With HSE06 hybrid DFT, we obtain for monoclinic Be2Ge2AsP3 (#5) a calculated smallest direct gap of 1.80 eV, a density of 3.83 g/cm³ and a decomposition energy (negative if stable) of 4 meV per atom. Calculations on triclinic C9H13N3O4 (#2) with HSE06 hybrid DFT yield a calculated smallest direct gap of 4.31 eV and a calculated band gap in the presence of spin-orbit coupling of 4.04 eV. Calculations on orthorhombic terbium orthoferrite (TbFeO3) (#62) with HSE06 hybrid DFT (remark: 4f levels left out) yield a calculated smallest direct gap of 3.61 eV. Calculations on CoTa2O6 (P42/mnm) with GW (G₀W₀@r2SCAN) yield a calculated smallest direct gap of 3.10 eV, a calculated band gap in the presence of spin-orbit coupling of 3.06 eV, a quasiparticle weight at the valence band maximum of 0.67 and a CBM quasiparticle weight Z of 0.79. Experimentally, it has a band gap of 3.22 eV (trirutile, powder, UV-Vis diffuse reflectance) and an optical gap of 3.22 eV (taking the gap as direct, at an unstated temperature, by diffuse reflectance, on a powder). With BEEF-vdW, we obtain for CsH2PO4 (P21/m) a calculated smallest direct gap of 5.17 eV. With r2SCAN+rVV10, we obtain for Ra4VN4 (P-1) a calculated smallest direct gap of 0.36 eV and a calculated band gap in the presence of spin-orbit coupling of 0.27 eV. With HSE06 hybrid DFT, we obtain for triclinic Na6U2Mo4O21 (#2) a calculated smallest direct gap of 4.09 eV, a calculated band gap in the presence of spin-orbit coupling of 3.75 eV and a calculated lowest direct bandgap including spin-orbit interaction of 3.76 eV. Calculations on triclinic Bi2O(SO4)2 (#2) with r2SCAN meta-GGA yield a calculated smallest direct gap of 4.39 eV and a calculated band gap in the presence of spin-orbit coupling of 3.50 eV. Calculations on monoclinic cuprous tetrafluoroborate (CuBF4) (#14) with r2SCAN meta-GGA yield a calculated smallest direct gap of 1.77 eV. Calculations on Na2CoGaO4 (P21) with HSE06 hybrid DFT yield a calculated smallest direct gap of 3.32 eV, a density of 3.71 g/cm³ and a decomposition energy (negative if stable) of 37 meV per atom. With HSE06 hybrid DFT, we obtain for orthorhombic CsPrHgSe3 (#63) (remark: 4f levels left out) a calculated smallest direct gap of 2.26 eV, a calculated band gap in the presence of spin-orbit coupling of 2.15 eV and a calculated lowest direct bandgap including spin-orbit interaction of 2.15 eV. With HSE06 hybrid DFT, we obtain for monoclinic PrEr3S6 (#11) (remark: 4f levels left out) a calculated smallest direct gap of 1.78 eV. With HSE06 hybrid DFT, we obtain for LiAgCaCl4 (Imma) a calculated smallest direct gap of 4.88 eV and a calculated band gap in the presence of spin-orbit coupling of 4.83 eV. Calculations on monoclinic C10H20N2NiS4 (#14) with HSE06 hybrid DFT yield a calculated smallest direct gap of 3.50 eV and a calculated band gap in the presence of spin-orbit coupling of 3.48 eV. With GW (G₀W₀@r2SCAN), we obtain for monoclinic Ca5Si2N6 (#12) a calculated smallest direct gap of 4.36 eV, a quasiparticle weight at the valence band maximum of 0.77 and a CBM quasiparticle weight Z of 0.82. With HSE06 hybrid DFT, we obtain for monoclinic Cs2Ca3(SO4)4 (#14) a calculated smallest direct gap of 7.21 eV and a calculated band gap in the presence of spin-orbit coupling of 7.21 eV. Calculations on orthorhombic Rb2ZnTiS4 (#70) with HSE06 hybrid DFT yield a calculated smallest direct gap of 3.46 eV and a calculated band gap in the presence of spin-orbit coupling of 3.46 eV. Calculations on monoclinic RbAgNdCl5 (#15) with r2SCAN+rVV10 (remark: 4f levels left out) yield a calculated smallest direct gap of 3.76 eV. With r2SCAN meta-GGA, we obtain for monoclinic Li6AlSb3 (#11) a calculated smallest direct gap of 1.01 eV and a calculated band gap in the presence of spin-orbit coupling of 0.34 eV. With HSE06 hybrid DFT, we obtain for monoclinic K2NaInBr4 (#10) a calculated smallest direct gap of 3.76 eV and a calculated band gap in the presence of spin-orbit coupling of 3.60 eV. With HSE06 hybrid DFT, we obtain for tetragonal Ru2ZnGa4Ge (#84) a calculated smallest direct gap of 1.15 eV, a density of 7.37 g/cm³ and a decomposition energy (negative if stable) of 30 meV per atom. Calculations on monoclinic TlHgInF2 (#11) with r2SCAN+rVV10 yield a calculated smallest direct gap of 0.62 eV and a calculated band gap in the presence of spin-orbit coupling of 0.00 eV. Calculations on tetragonal MnZr(AsO4)2 (#119) with HSE06 hybrid DFT yield a calculated smallest direct gap of 4.30 eV. Calculations on tetragonal cadmium tetrahydroborate (Cd(BH4)2) (#102) with HSE06 hybrid DFT yield a calculated smallest direct gap of 5.16 eV and a calculated band gap in the presence of spin-orbit coupling of 5.15 eV. Calculations on Sr2ZnO2IBr (I4mm) with HSE06 hybrid DFT yield a calculated smallest direct gap of 4.37 eV, a calculated band gap in the presence of spin-orbit coupling of 3.15 eV and a calculated lowest direct bandgap including spin-orbit interaction of 4.05 eV. With r2SCAN+U, we obtain for trigonal RbPbCrF6 (#143) a calculated smallest direct gap of 3.97 eV and a calculated band gap in the presence of spin-orbit coupling of 3.66 eV. With HSE06 hybrid DFT, we obtain for triclinic Ba5CaIr4O18 (#1) a calculated smallest direct gap of 2.21 eV. With r2SCAN meta-GGA, we obtain for trigonal KGaGeO4 (#159) a calculated smallest direct gap of 3.93 eV. Calculations on trigonal BiSbTeO6 (#163) with HSE06 hybrid DFT yield a calculated smallest direct gap of 2.30 eV, a calculated band gap in the presence of spin-orbit coupling of 1.88 eV and a calculated lowest direct bandgap including spin-orbit interaction of 2.07 eV. Calculations on tetragonal CsRb2OsO4 (#119) with HSE06 hybrid DFT yield a calculated smallest direct gap of 1.76 eV. Calculations on monoclinic Ba5Bi2O2 (#12) with r2SCAN+rVV10 yield a calculated smallest direct gap of 1.27 eV and a calculated band gap in the presence of spin-orbit coupling of 0.92 eV. Calculations on monoclinic PbHgMn2Cl8 (#10) with HSE06 hybrid DFT yield a calculated smallest direct gap of 3.35 eV and a calculated band gap in the presence of spin-orbit coupling of 3.08 eV.